DFT results

Formula & Space group & Case & experimental value & Method & Theoretical Eg [eV] \\
\hline
TiMnFr2S4 & Fddd, orthorhombic & - & - & r2SCAN+rVV10 & 1.27 \\
SnGaLa6 & P4/mmm, tetragonal & - & - & r²SCAN & 0.00 \\
columbite titanium dioxide & - & - & TiO2 (Pbcn): band gap = 3.18 eV (powder, nanostructure, valence-loss EELS and UV-VIS diffuse reflectance) & HSE & 4.21 \\
Au11Ba & I41/amd, tetragonal & - & - & r²SCAN & 0.00 \\
CuLi2Na2FrP2 & C2/m, monoclinic & - & - & HSE & 1.58 \\
TaBaCsS4 & P21/m, monoclinic & - & - & HSE & 3.62 \\
CaAl0.5Lu1.5O4 & Pnma, orthorhombic & random substitutional alloy & - & HSE & 5.44 \\
Np3MgRb3S8 & C2/m, monoclinic & - & - & HSE & 0.91 \\
BAsSe3 & P21/c, monoclinic & - & - & r2SCAN+rVV10 & 2.11 \\
GaIr2SrSi & P4/nmm, tetragonal & - & - & r²SCAN & 0.00 \\
Sc4MgRh5 & P4/mmm & - & - & r²SCAN & 0.00 \\
NaMo3O16P3 & P-1, triclinic & - & - & r2SCAN+U & 1.75 \\
LiBeN2H5F4 & Pna21 & - & - & HSE & 7.53 \\
In2Ba3Ge2 & C2/m, monoclinic & - & - & HSE & 0.00 \\
BiCeO2Cl2 & P4mm, tetragonal & - & - & HSE & 2.14 \\
In2Pd4Y3 & C2/m, monoclinic & - & - & r²SCAN & 0.00 \\
Ru8Nb & I4/mmm, tetragonal & - & - & rSCAN & 0.00 \\
RuW2Ta & Fm-3m, cubic & fixed TaW2Ag cell & - & r²SCAN & 0.00 \\
BaSrPb4O6 & Amm2 & - & - & HSE & 2.22 \\
CaPb2Te3 & C2/m & - & - & HSE & 1.78 \\
RhFeBaAs2(100) & I-4m2, tetragonal & 6.0 Å slab & - & r²SCAN & 0.00 \\
NiNbTi & I4mm, tetragonal & - & - & r²SCAN & 0.00 \\
Be2HgZnS4 & Cm & (010) surface, 9.2 Å film & - & HSEsol & 3.12 \\
C11H16N2O3 & P-1, triclinic & - & - & r2SCAN+rVV10 & 3.34 \\
HgGeSe & P3m1, trigonal & - & - & GW (G₀W₀@HSE06) & 0.77 \\
hexagonal yttrium hydroxide & P63/m, hexagonal & - & - & r²SCAN & 4.41 \\
cesium nitrate-II & - & - & - & r²SCAN & 3.99 \\
Rh2S2BrCl & Cm, monoclinic & - & - & r2SCAN+rVV10 & 0.95 \\
SnHfSSe3 & Cm, monoclinic & - & - & MN15-L & 1.14 \\
Ni2PdPt & - & (11-20) thin film, about 8 Å thick, with zinc in place of the outermost palladium & - & GGA-PBEsol & 0.00 \\
K2Rb2F5 & Cmce, orthorhombic & - & - & r²SCAN & 0.00 \\
Sr2AlGeP & P21/m & - & - & r2SCAN+rVV10 & 0.41 \\